Reported measurements

Experiment gives KCu4S3 (KCu4S3 type, P4/mmm, 8 atoms per cell, single crystal, X-ray diffraction) a cell volume of 142 Å³.
Experiment gives CsNa2H4Cl3O2 (C2/c, Z = 4, diffraction) a cell volume of 850 Å³.
Experiments find that PbS (Fm-3m, Z = 4, powder diffraction file) has a cell volume of 209 Å³.
Experiments find that Cu6PbSe2Cl5O8 (C2/m, Z = 4, 293 K, diffraction) has a cell volume of 1520 Å³.
Experiment gives PrIn2Pd (I4mm, Z = 20, diffraction) a cell volume of 1810 Å³.
Experiments find that SrCo2As2 (ThCr2Si2-type body-centred tetragonal, I4/mmm, Z = 2, diffraction) has a cell volume of 183 Å³.
Experiments find that CuRh2S4 (cubic spinel, Fd-3m, Z = 8, ceramic, X-ray diffraction) has a cell volume of 938 Å³.
Experiment gives Mo (Im-3m, 2 atoms per cell, powder, 309 K, X-ray diffraction) a cell volume of 31 Å³.
Experiment gives Ba4NaB10ClO18F2 (P21/c, 72 atoms per cell, 296 K, diffraction) a cell volume of 881 Å³.
Experiment gives PaBr4 (I41/amd, Z = 4, diffraction) a cell volume of 620 Å³.
Experiment gives Tm2ZnS4 (Pnma, Z = 4, diffraction) a cell volume of 650 Å³.
Experiments find that AgC2O4N7H2 (P212121, Z = 4, 173 K, diffraction) has a cell volume of 733 Å³.